PBE gives B1 LiBr a V/N of 20.9 Å3/atom. Measurements on it find a volume of 20.81 Å³/atom (diffraction).
r2SCAN + SOC gives electrons in SnNb3S6 (P63/mcm) (remark: The undoped crystal's own electrons and holes change the coefficient by 10 μV/K or more up to 10²¹ per cm³ at 300 K, up to 10²¹ at 600 K and up to 10²¹ at 900 K, and the second set's often at heavier doping and lower temperature too. Those values, of which some even have their sign reversed, hang on the overlap, and on giving electrons and holes the same relaxation time. r2SCAN can close a real gap. HSE06 gives these bands no gap) an absolute Seebeck coefficient S(T = 600 K) at doping level N = 1e+18 cm⁻³ of 28 μV/K, an absolute Seebeck coefficient S(T = 600 K) at doping level N = 1e+19 cm⁻³ of 28 μV/K, an absolute Seebeck coefficient S(T = 600 K) at doping level N = 1e+20 cm⁻³ of 28 μV/K and an absolute Seebeck coefficient S(T = 600 K) at doping level N = 1e+21 cm⁻³ of 34 μV/K.
r²SCAN gives TbErAg$_{2}$Se$_{4}$ (Cmm2, #35) an energy separation between the two highest valence bands of 0.38 eV.
r²SCAN predicts that Sr2ScPd4Sn3 (P-4m2) has a magnitude of C$_{Q}$(Sc) of 18.0 MHz and a position of the highest-frequency peak in the scandium NQR spectrum of 3.86 MHz.
r2SCAN+U predicts that AlVF$_{5}$ (Immm, #71) has a bulk elastic modulus of 112 GPa.
r²SCAN predicts that SrAg$_{4}$Ga (Cmmm, #65) has an intraband plasma frequency of 6.26 eV, an RMS Fermi velocity of 9.64 ×10⁵ m/s, a product of electrical resistivity ρ and carrier mean free path λ of 12.9 ×10⁻¹⁶ Ω m², a min. plasma freq. of 4.83 eV, a largest principal value of ω$_{p}$ of 7.10 eV and a ρ × λ (best axis) of 10.3 ×10⁻¹⁶ Ω m².
r2SCAN+rVV10 predicts that CaSb$_{2}$O$_{6}$(10$\bar{1}$2) covered by YIr$_{2}$(100) (remark: this method failed a lab check: work of separation) has a work of separation per unit area of 2.79 J/m2.
PET-OMat-S (machine-learned potential) predicts that CaF$_{2}$ (Fm$\bar{3}$m, #225) (uniaxially strained by -0.75% along [110]) has a strain energy E$_{s}$ of 0.226 meV/atom and a uniaxial stress (tension positive) of -0.691 GPa.